## foordite Nb2SnO6
r2SCANh results
calculated energy gap: 2.5 eV
experimental value: band gap 2.4 eV

## orthorhombic lead mercury uranium oxide Pb2HgUO8 (space group Pmmm, No. 47)
r2SCAN results
calculated energy gap: 0.0 eV

## trigonal cadmium zinc oxide CdZn2O3 (space group P3m1, No. 156), on the lattice of MgZn2O3
r2SCAN results
calculated energy gap: 0.5 eV

## triclinic UBr4Cl (space group P-1, No. 2)
HSE06 results
calculated energy gap: 2.6 eV

## orthorhombic In5As2Sb3 (space group Imm2, No. 44)
CAM-B3LYP results
calculated energy gap: 2.1 eV
experimental value: InAs0.4Sb0.6 (alloy, F-43m): optical gap 0.1 eV (298 K, approximate composition of gap minimum; may be raised by Moss-Burstein shift, optical absorption)

## TeSeO4 (space group Pmc21)
DD-r2SCANH with spin-orbit coupling results
calculated energy gap: 4.9 eV

## tetragonal Y2MgGa intermetallic (space group P4/mmm, No. 123)
r2SCAN results
calculated energy gap: 0.0 eV

## orthorhombic TaNbPd2 intermetallic (space group Pmma, No. 51), 1 + 1 superlattice
PBEsol results
calculated energy gap: 0.0 eV

## orthorhombic InCuSeS (space group I212121, No. 24)
HSE06 results
calculated energy gap: 1.0 eV
experimental value: InCuSeS (I-42d): band gap 1.25 eV (powder, diffuse reflectance)

## trigonal lanthanum yttrium gallium germanide LaYGa2Ge2 (space group P-3m1, No. 164)
WC results
calculated energy gap: 0.0 eV

## CaPtSi3 (space group Cmmm)
optB86b-vdW results
calculated energy gap: 0.0 eV
experimental value: CaPtSi3 (I4mm): band gap 0 eV (a metal, no gap)

## monoclinic molybdenum manganese arsenide MoMnAs2 (space group P21/m, No. 11)
r2SCAN results
calculated energy gap: 0.0 eV

## cubic radium technetium oxide RaTcO3 (space group Pm-3m, No. 221)
HSE06 results
calculated energy gap: 2.6 eV

## HgZn(AsO4)(OH) (space group Pnma)
HSE06 results
calculated energy gap: 3.3 eV

## YBiO4 (space group C2/c)
M08-SO results
calculated energy gap: 5.2 eV

## tetragonal Sn2ClF5 (space group I4mm, No. 107), on the lattice of Pb2ClF5
evGW0@PBEsol results
calculated energy gap: 5.5 eV

## orthorhombic barium iridium oxide BaIrO3 (space group Cmcm, No. 63)
HSE06 results
calculated energy gap: 0.8 eV
experimental value: BaIrO3 (9R, C2/m): optical gap 0.15 eV (single crystal, approximate, gap opening below the 180 K magnetic transition)

## alpha-Na2B4O7
r2SCAN0 results
calculated energy gap: 7.5 eV

## trigonal CdAs2O6 (space group P-31m, No. 162)
r2SCAN results
calculated energy gap: 3.1 eV

## monoclinic calcium zinc molybdenum oxide Ca2ZnMoO6 (space group P21/c, No. 14)
HSE06 results
calculated energy gap: 3.8 eV

## monoclinic thallium gold bromide TlAuBr2 (space group C2/m, No. 12)
HSE06 results
calculated energy gap: 2.9 eV

## Li4ScUO6 (space group C2)
HSE06 results
calculated energy gap: 3.9 eV

## VNi4Pd (space group F-43m)
r2SCAN results
calculated energy gap: 0.0 eV

## monoclinic W2NbS4Te2 (space group Cm, No. 8)
HSE06+D3(BJ) results
calculated energy gap: 0.0 eV

## orthorhombic Rb2CdPb intermetallic (space group Cmcm, No. 63)
HSE06+D3 results
calculated energy gap: 0.4 eV

## tetragonal calcium iron gold nitride Ca2FeAuN (space group P4/mmm, No. 123)
r2SCAN results
calculated energy gap: 0.0 eV

## B4 MgS
evGW@r2SCAN results
calculated energy gap: 6.1 eV

## rhombohedral mercury zinc selenide Hg2Zn3Se5 (space group R3m, No. 160)
r2SCAN results
calculated energy gap: 0.2 eV

## CuMoO4-III (space group P-1)
TM results
remark: not the ground state
calculated energy gap: 0.3 eV

## LaIn0.875Y0.125O3 (space group Pnma, No. 62), random mixed crystal
HSE06 results
calculated energy gap: 4.6 eV

## orthorhombic zirconium titanium hafnium germanide Zr3TiHf2Ge4 (space group Amm2, No. 38)
HISS+SOC results
calculated energy gap: 0.0 eV

## CsSr2Nb3O10 (space group P4/mmm)
r2SCAN+D3(BJ)-ATM results
calculated energy gap: 2.0 eV